{"compound": "AlB2-type VB2", "space_group": "P6/mmm", "method": "DFT (r2SCAN)", "quadrupole coupling size (B) [MHz]": 0.285, "highest NQR line (B) [MHz]": 0.142, "experiment": "quadrupole coupling = 0.4 MHz (for B, for ¹¹B, by nuclear magnetic resonance)"}